KCaReH9 (space group Pnma, no. 62) was studied in r2SCAN meta-GGA, where its ⟨V_Bader⟩(K) equals 19.4 Å³, its ⟨V_Bader⟩(Ca) equals 13.5 Å³, its ⟨V_Bader⟩(Re) equals 13.6 Å³ and its ⟨V_Bader⟩(H) equals 7.9 Å³.
Within r2SCAN meta-GGA, BiInO2 (space group P6_3/mmc, no. 194) (remark: metallic, and in good metals electrons carry most of the heat) is found to have a ratio of bulk to shear moduli (K/G) of 3.00, a longitudinal sound velocity of 4.54 km s⁻¹, a shear sound velocity of 2.18 km s⁻¹, a Debye-averaged speed of sound of 2.45 km s⁻¹, a T_Debye of 285 K and a minimum lattice thermal conductivity κ_min of 0.76 W/(m K).
LaMo2C2 (space group I4/mmm, no. 139) was studied in r2SCAN meta-GGA, where its volume per atom equals 15.2 Å³ per atom.
Within MACE-MPA-0 (machine-learned potential), Cd4O2TeSe (space group I-4, no. 82) is found to have a volume per atom of 23.4 Å³ per atom.
Within r2SCAN meta-GGA, CdSnO3 (space group Pnma) is found to have a ⟨V_Bader⟩(Cd) of 13.9 Å³, a ⟨V_Bader⟩(Sn) of 9.7 Å³ and a ⟨V_Bader⟩(O) of 12.3 Å³.
Ag2SnTe2 (space group Pm, no. 6) was studied in r2SCAN+rVV10, where its bulk elastic modulus equals 32 GPa.
CsAgFeF6 (space group Pnma) was studied in r2SCAN+U, where its Curie–Weiss temperature equals -196 K.
Within r2SCAN meta-GGA, LaMg4Rh (101) (space group Pmma, no. 51) (terminated by Mg over La) is found to have a workfunction of 3.32 eV.
Within r2SCAN meta-GGA, Hf2Pd3Cu2 (space group C2/m, no. 12) is found to have a distance between nearest copper atoms of 2.64 Å, a distance between the nearest palladium and copper atoms of 2.68 Å and a distance between the nearest hafnium and palladium atoms of 2.71 Å.
Within HSE06 hybrid DFT, KMgTiCl6 (space group C2/c, no. 15) is found to have a computed band-gap energy of 2.77 eV.
Within r2SCAN meta-GGA, RbRhNp2S4 (space group Cmcm, no. 63) is found to have a computed band-gap energy (incl. SOC) of 0.00 eV.
Within r2SCAN+rVV10, SrZnF4 (112) (I4_1/a) grown on Bi4O7 (010) (P-1) is found to have a work of separation W_sep of 0.49 J m-2, a minimum atom–atom distance between film and substrate of 2.55 Å and a dipole-induced potential shift at the interface of 0.47 eV.
crystalline Ru3Os on amorphous Al2O3 with 4.5 O/nm² between them was studied in r2SCAN meta-GGA (remark: a learned potential made the glass), where its work function Φ of the detached electrode equals 5.672 eV and its unrelaxed W_ad equals 1.480 J m-2.
FeAl2 (space group Fddd, no. 70) was studied in r2SCAN meta-GGA, where its per-axis rms displacement of Fe atoms from equilibrium at 0 K equals 0.039 Å and its per-axis rms displacement of Al atoms from equilibrium at 0 K equals 0.049 Å.
Within r2SCAN+rVV10, Al5P3AsSb (space group R3m, no. 160) (remark: doubtful: it includes the strain energy of another functional's geometry) is found to have a formation enthalpy of -0.55 eV per atom.
Co2Cu (space group P-3m1, no. 164) was studied in r2SCAN meta-GGA, where its Drude plasma frequency equals 7.04 eV, its √⟨v_F²⟩ equals 6.45 ×10⁵ m/s, its interconnect figure of merit ρλ equals 7.68 ×10⁻¹⁶ Ω m², its plasma frequency along the direction where it is lowest equals 6.65 eV, its Drude plasma energy (maximum over directions) equals 7.22 eV and its product of resistivity and electron mean free path along the most favourable axis equals 7.11 ×10⁻¹⁶ Ω m².
Within PBEsol+DMFT at 600 K, V2Cr4Ga3N3 (space group I4mm) is found to have a share of the density of states projected onto magnetic ions at the poorer gap edge in dynamical mean-field theory (0 if there is no gap or a wide band sets it) of 0.00 %.
Within r2SCAN+rVV10, Cs2YbMgBi2 (space group P-4m2, no. 115) is found to have a formation enthalpy of -0.75 eV per atom.
Y2Cu2Au (space group P4/mbm, no. 127) was studied in r2SCAN meta-GGA, where its Fermi-level density of states g(E_F) in the presence of SOC equals 0.74 per eV per atom.
Sr3La4C14 (space group Immm, no. 71) was studied in r2SCAN meta-GGA, where its elastic shear modulus equals 33 GPa and its Young modulus equals 88 GPa.
Within HSE06 hybrid DFT, CsCoScSe3 (space group Cmcm, no. 63) is found to have a computed minimum direct band gap of 2.11 eV.
Measurements on K3PS4 (Pnma) find a volume of 26.93 Å³/atom (diffraction). Within r2SCAN+rVV10, K3PS4 (space group Pnma, no. 62) is found to have a volume per atom of 26.3 Å³ per atom.
CaBe2Ge2 (100) (space group P4/nmm, no. 129) was studied in r2SCAN meta-GGA, where its specific surface energy equals 0.98 J m-2.
Within RPBE, HfPtGe (101) (space group Pnma, no. 62) (slab: large) is found to have a RPBE E_ad(CO) of -1.762 eV.